First-principles data

[r²SCAN] C2CuO6Tl2 [P21/c]: dNN(C–O) = 1.27 Å, dNN(Cu–O) = 1.96 Å, dNN(Tl–O) = 2.59 Å
[r²SCAN] C [Fd-3m], +3% biaxial strain in the (110) plane, other dimensions held: lowest zone-center optical phonon frequency (negative if imaginary) = 1211 cm-1, orientationally averaged electronic relative permittivity εr,∞ = 5.911, orientationally averaged refractive index in the long-wavelength limit = 2.431; vs measured: unstrained C (Fd-3m): electronic permittivity 5.7; unstrained C (diamond, Fd-3m): refractive index 2.41 (average index)
[r²SCAN] VMn5Ga2 [I4/mmm]: mean atoms-in-molecules (AIM) charge on V = 0.55 e, mean atoms-in-molecules (AIM) charge on Mn = 0.10 e, mean atoms-in-molecules (AIM) charge on Ga = -0.51 e
[r²SCAN+rVV10] Pnma GdGaO3(100) on Cmcm NaAlF4(010): work of interfacial separation = 0.820 J/m², shortest interatomic distance across the interface = 2.22 Å, potential step due to the interface dipole = 0.799 eV
[r²SCAN with spin–orbit coupling] In2SeS [P3m1] (remark: The undoped crystal's own electrons and holes change the coefficient by 10 μV/K or more up to 10¹⁸ per cm³ at 900 K, and the second set's often at heavier doping and lower temperature too. Those values hang on the gap, and on giving electrons and holes the same relaxation time. r2SCAN usually makes a gap too narrow. HSE06 gives these bands a gap of 1.04 eV): intrinsic conductivity normalised by the relaxation time τ at 600 K = 0.0019 ×10¹⁸ per Ω m s, intrinsic conductivity normalised by the relaxation time τ at 900 K = 0.046 ×10¹⁸ per Ω m s
[r²SCAN with HSE06 band edges] MoO3 [P63/m], Mo self-interstitial, μi fixed by the host's decomposition phases (remark: further charges may be stable): E_f(q = +6, EF = E_VBM) = -5.36 eV, E_f(q = +5, EF = E_VBM) = -4.17 eV, E_f(q = +4, EF = E_VBM) = -1.90 eV, E_f(q = +3, EF = E_VBM) = 0.01 eV, E_f(q = +2, EF = E_VBM) = 2.30 eV, E_f(q = +1, EF = E_VBM) = 4.49 eV
[r²SCAN] AlLa2Ni6Si [C2/m]: density of electronic states at εF = 0.65 per eV per atom
[r²SCAN+rVV10] C10H13BrN2O4 [P21]: number of electrons in occupied 2p states per C atom = 2.7, occupied C 2p band center relative to the valence band maximum = -4.94 eV, number of electrons in occupied 1s states per H atom = 0.6, occupied H 1s band center relative to the valence band maximum = -5.66 eV, number of electrons in occupied 2p states per O atom = 4.4, occupied O 2p band center relative to the valence band maximum = -3.69 eV
[r²SCAN] Ir7NiTa4 [C2/m], (001) biaxial strain, ε = +1%: unit-cell parameter a = 7.949 Å, unit-cell parameter b = 7.686 Å, length of lattice vector c = 6.266 Å, density = 19.46 g/cm^3, average nearest-neighbour interatomic distance = 2.699 Å, smallest first-neighbour distance of nickel = 2.695 Å
[r²SCAN] Au8In2Mn [C2/m]: N(EF) with SOC = 0.30 per eV per atom
[GAM] Bi2O2Se [I4/mmm], uniaxial [100] strain of +0.5%: strain energy = 0.119 meV atom⁻¹, uniaxial stress (+ tensile, − compressive) = 0.530 GPa
[r²SCAN with spin–orbit coupling] CoPd4Pt4 [I4/mmm]: orbital magnetic moment of cobalt with spins along c = 0.092 Bohr magnetons
[r²SCAN+D4] KLiO4S [I-4]: atomic volume = 15.6 A^3/atom; vs measured: KLiO4S (P63): volume 14.12 Å³/atom (diffraction)
[r²SCAN] Sc6PtZn5 [Cmmm]: atomic volume = 18.3 A^3/atom
[r²SCAN+rVV10] KLa2GdO4I2 [P4/mmm]: atomic volume = 23.1 A^3/atom
[HSE06] Ba6N6OTc2 [R-3]: D(E) averaged from about 0.4 eV below to about 0.4 eV above EF = 0.435 states/eV per atom
[r²SCAN] BNaO5U(1 0 1) surface [Pbcm], terminated by 2 O (out of NaO3), with O (out of OB), B (out of OB), NaO (out of NaO3) and U beneath: mean in-plane tensile surface stress = 0.2 N/m
[r²SCAN+D4] MoTe4Ti [Pm]: formation enthalpy = -0.47 eV per atom
[r²SCAN] Al2Cr12Se24Zn3 [I-4m2]: electron eff. mass (ab plane) = 0.41 m_0, me* along c = 0.55 m_0
[r²SCAN] LaMg3Pd2 [P6/mmm]: ρλ along the worst axis = 21.6 ×10⁻¹⁶ Ω m², spin polarisation of the current = -15 %
[r²SCAN] Ca2Ga3InPt2 [Cm]: density of electronic states at εF = 0.40 per eV per atom
[r²SCAN] F2O3TeZn2 [Pnma]: formation enthalpy = -1.82 eV per atom
[r²SCAN] Fe2Pd3Au3 [Pmmm]: mean atoms-in-molecules (AIM) charge on Fe = 0.87 e, mean atoms-in-molecules (AIM) charge on Pd = -0.20 e, mean atoms-in-molecules (AIM) charge on Au = -0.38 e
[r²SCAN+U] GeNiO3 [R-3]: number of electrons in occupied 3d states per Ni atom = 8.2, occupied Ni 3d band center relative to the valence band maximum = -2.30 eV, number of electrons in occupied 4s states per Ge atom = 0.6, occupied Ge 4s band center relative to the valence band maximum = -7.73 eV, number of electrons in occupied 4p states per Ge atom = 0.9, occupied Ge 4p band center relative to the valence band maximum = -4.76 eV
[r²SCAN] As2TiZr3 [Immm]: formation enthalpy = -1.05 eV per atom
[r²SCAN] CrS12Ti6 [C2/m]: volume dependence of the magnetic moment, ∂ln m/∂ln V = 0.77, bulk modulus (K) = 48.2 GPa
[r²SCAN] Ag3La2Ni2 [C2/m]: Fermi-level DOS projected onto La 5d orbitals (per eV per La atom) = 0.60, Fermi-level DOS projected onto La 4f orbitals (per eV per La atom) = 0.068, Fermi-level DOS projected onto Ni 3d orbitals (per eV per Ni atom) = 0.41, Fermi-level DOS projected onto Ag 4d orbitals (per eV per Ag atom) = 0.032
[r²SCAN+rVV10 with HSE06 band edges] LaAlO3(110) [Pm-3m]/Rh2O3(010) [Pbcn] interface: ΔEv (LaAlO3 relative to Rh2O3) = -1.61 eV, ΔEc (LaAlO3 relative to Rh2O3) = 0.70 eV
[r²SCAN] Fe2ZnGa [P4/mmm]: principal EFG component Vzz at the Fe site = 3.98 ×10²¹ V/m², asymmetry parameter of the electric field gradient at Fe = 0.31, principal EFG component Vzz at the Zn site = -3.85 ×10²¹ V/m², asymmetry parameter of the electric field gradient at Zn = 0.00, unsigned quadrupole coupling constant (QCC) of Zn = 11.3 MHz, Zn NQR frequency ν_NQR (highest line) = 3.40 MHz
[r²SCAN+U] CoF5Y [C2/c]: me*[100] = 43 m_0
[r²SCAN] Th6AsSe2S3 [C2/m]: number of electrons in occupied 6d states per Th atom = 2.7, number of electrons in occupied 5f states per Th atom = 0.6, EF-referenced center of mass of the occupied Th 5f partial DOS = -1.95 eV, number of electrons in occupied 4s states per As atom = 1.4, EF-referenced center of mass of the occupied As 4s partial DOS = -11.25 eV, number of electrons in occupied 4p states per As atom = 3.6
[G0W0 from r²SCAN (with r²SCAN's spin-orbit coupling added)] BeBiHSr [P63mc]: theoretical Eg^dir (G0W0+SOC) = 1.59 eV, lowest direct bandgap relative to the fundamental bandgap (one-shot GW with spin-orbit interaction) = 0.40 eV